DFT results

[r2SCAN+rVV10 and r2SCAN] defect chalcopyrite In₂CdSe₄ (space group I-4, no. 82) (remark: signs depend on the cell's orientation): piezoelectric constant e14 = 0.23 C/m², piezoelectric constant e15 = 0.02 C/m², piezoelectric constant e31 = 0.02 C/m², piezoelectric constant e36 = 0.27 C/m²
[r²SCAN] chalcopyrite-type NaPN₂, for T = 300 K: phonon frequency at 50% of cumulative κ_lat (grain size 100 nm) = 166 1/cm, phonon frequency at 90% of cumulative κ_lat (grain size 100 nm) = 438 1/cm
[r²SCAN] Ti₃S₄ (space group Cmmm, no. 65): 3d orbital population per Ti atom (occupied states) = 2.8, occupied Ti 3d band center relative to the Fermi level = -3.08 eV, 3p orbital population per S atom (occupied states) = 4.7, occupied S 3p band center relative to the Fermi level = -4.71 eV
[PBEsol] ZnBeSi₂As₄ (space group I-4, no. 82): volume = 20.1 Å³/atom
[r2SCAN0] HgCd6SeTe6 (space group R3m): volume = 33.9 Å³/atom
[r2SCAN+rVV10] SnClF (space group Pnma, no. 62): G-modulus = 11.7 GPa, E = 29.5 GPa, Poisson's ratio ν = 0.26, ρ_calc = 4.35 g/cc, B = 18.9 GPa, A^U = 1.8
[r2SCAN+rVV10] CrPSe₂S₂ (space group C2/m, no. 12): √⟨u_a²⟩ of Cr at 298 K = 0.084 Å, √⟨u_b²⟩ of Cr at 298 K = 0.087 Å, rms displacement of Cr along c at 298 K = 0.113 Å, √⟨u_a²⟩ of P at 298 K = 0.083 Å, √⟨u_b²⟩ of P at 298 K = 0.096 Å, rms displacement of P along c at 298 K = 0.109 Å
[r²SCAN] V₂CsSbO₈ (space group P-3, no. 147): 5p orbital population per Sb atom (occupied states) = 1.0, barycentre of the filled part of the Sb 5p band referenced to the valence band edge Ev = -4.78 eV, 2p orbital population per O atom (occupied states) = 4.9, barycentre of the filled part of the O 2p band referenced to the valence band edge Ev = -1.89 eV
[r2SCAN+U] hübnerite (WMnO₄): root-mean-square displacement of Mn along one axis at 298 K = 0.083 Å, root-mean-square displacement of W along one axis at 298 K = 0.066 Å, root-mean-square displacement of O along one axis at 298 K = 0.084 Å
[r²SCAN] HoAsS (space group Pnma, no. 62), for T = 300 K: phonon frequency at 50% of cumulative κ_lat (grain size 100 nm) = 98 1/cm, phonon frequency at 90% of cumulative κ_lat (grain size 100 nm) = 194 1/cm
[r2SCAN+rVV10] GeBr₂F₁₀(010) surface (space group P2₁/c, no. 14), F termination above F and Br: specific surface energy = 0.13 J/m^2
[r²SCAN] CdPd₅ (space group Cmmm, no. 65): CIE L* = 85, redness (a*) = 0.00, CIELAB yellow-blue coordinate b* = 5, C* value in CIELAB color space = 5
[r2SCAN+U] PuMnPb₂O₆ (space group C2/m, no. 12): E_above_hull = 123 meV atom⁻¹, ρ_calc = 9.40 g/cc
[a hybrid's calculation of manganese's light (HSE06 ΔSCF on r2SCAN+U's structure, scaled to measurement)] BeCd₄S₅ (space group I-4, no. 82): emission energy Eem of Mn²⁺ = 2.113 eV
[r2SCAN with HSE06 band edges] triclinic WO3 (space group P-1), interstitial O: (+2/+1) defect level above the top of the valence band = 1.56 eV, (+2/+1) defect level below the bottom of the conduction band = 1.41 eV, (+1/0) defect level above the top of the valence band = 1.59 eV, (+1/0) defect level below the bottom of the conduction band = 1.38 eV, (0/-2) defect level above the top of the valence band = 2.48 eV, (0/-2) defect level below the bottom of the conduction band = 0.49 eV
[r2SCAN+U] FeCsO₂ (space group Pnma, no. 62): min(E_non-FM) − EFM = -360 meV per magnetic atom
[HSE06] SmMnO3 (space group Pnma) (remark: 4f levels left out): theoretical bandgap energy = 1.73 eV
[the relaxation of a second structure type (r2SCAN)] InNaS₂ (space group R-3m, no. 166): DFT band gap in the chalcopyrite structure = 2.52 eV
[r²SCAN] PbLiRb₂F₆ (space group R-3m, no. 166): 4p orbital population per Rb atom (occupied states) = 6.0, barycentre of the filled part of the Rb 4p band referenced to the valence band edge Ev = -8.99 eV, 6s orbital population per Pb atom (occupied states) = 1.3, barycentre of the filled part of the Pb 6s band referenced to the valence band edge Ev = -5.64 eV, 6p orbital population per Pb atom (occupied states) = 0.7, barycentre of the filled part of the Pb 6p band referenced to the valence band edge Ev = -4.19 eV
[r2SCAN + SOC] C24H16O4 (space group C2): r2SCAN-calculated gap including spin-orbit effects = 2.52 eV
[r²SCAN] YMoB4 (space group Pbam): Y-projected ⟨ωph⟩ = 190 1/cm, Mo-projected ⟨ωph⟩ = 249 1/cm, B-projected ⟨ωph⟩ = 606 1/cm
[PET-OMat-S (machine-learned potential)] CoV₅ (space group Cmmm, no. 65): B0 = 189 GPa
[PBEsol] Sn2Ge5C (space group Cmm2), +1.6% biaxial strain in the (100) plane, other dimensions held (remark: without LO-TO splitting): highest optical phonon frequency at Γ = 463 1/cm
[HSE06 + SOC] CaRh2Si2 (space group I4/mmm), electrons: Seebeck coefficient S at T = 300 K and doping concentration 1e+18 cm⁻³ = 1 μV K⁻¹, Seebeck coefficient S at T = 300 K and doping concentration 1e+19 cm⁻³ = 1 μV K⁻¹, Seebeck coefficient S at T = 300 K and doping concentration 1e+20 cm⁻³ = 1 μV K⁻¹, Seebeck coefficient S at T = 300 K and doping concentration 1e+21 cm⁻³ = 1 μV K⁻¹
[r²SCAN] OsLi₆O₆ (space group R-3, no. 148): E_above_hull = 0.0 meV atom⁻¹, cohesive energy Ec = 4.54 eV/atom, ρ_calc = 4.52 g/cc, formation energy per atom including spin-orbit coupling = -1.879 eV/atom
[r²SCAN] Cd₃Se₂Te (space group P3m1, no. 156): min. optical phonon freq. at Γ (imag. as negative) = 19.31 1/cm
[r2SCAN + SOC] WSeS (space group P-6m2, no. 187) (remark: The undoped crystal's own electrons and holes change the coefficient by 10 μV/K or more up to 10¹⁸ per cm³ at 600 K and up to 10¹⁹ at 900 K, and the second set's often at heavier doping and lower temperature too. Those values hang on the gap, and on giving electrons and holes the same relaxation time. r2SCAN usually makes a gap too narrow. HSE06 gives these bands a gap of 0.98 eV): conductivity-to-relaxation-time ratio (undoped, a direction, 600 K) = 0.011 ×10¹⁸ per Ω m s, conductivity-to-relaxation-time ratio (undoped, a direction, 900 K) = 0.18 ×10¹⁸ per Ω m s, ratio of c-axis electrical conductivity to relaxation time at 600 K without doping = 0.00054 ×10¹⁸ per Ω m s, ratio of c-axis electrical conductivity to relaxation time at 900 K without doping = 0.015 ×10¹⁸ per Ω m s
[r²SCAN] RuLa (space group P6₃/mmc, no. 194): real part of the dielectric function at 633 nm = 6.2, imaginary part of the dielectric function at 633 nm = 22
[r²SCAN] Os₄Sr₇O₁₉ (space group C2/m, no. 12): Os–O nearest-neighbor distance = 1.81 Å, Sr–O nearest-neighbor distance = 2.50 Å
[r²SCAN] Ca₂SrO₃ (space group P-3m1, no. 164): phonon free energy at 50 K = 50 meV atom⁻¹, phonon free energy at 100 K = 48 meV atom⁻¹, phonon free energy at 200 K = 38 meV atom⁻¹, phonon free energy at 298 K = 19 meV atom⁻¹, phonon free energy at 600 K = -79 meV atom⁻¹, phonon free energy at 1000 K = -266 meV atom⁻¹
[BLYP] SnCdAsSb (space group R3m, no. 160) (remark: without LO-TO splitting): highest optical phonon frequency at Γ = 197 1/cm
[LDA] SnAu (space group P6/mmm, no. 191): electronic density of states near the Fermi level (within about 0.2 eV) = 0.496 states/eV per atom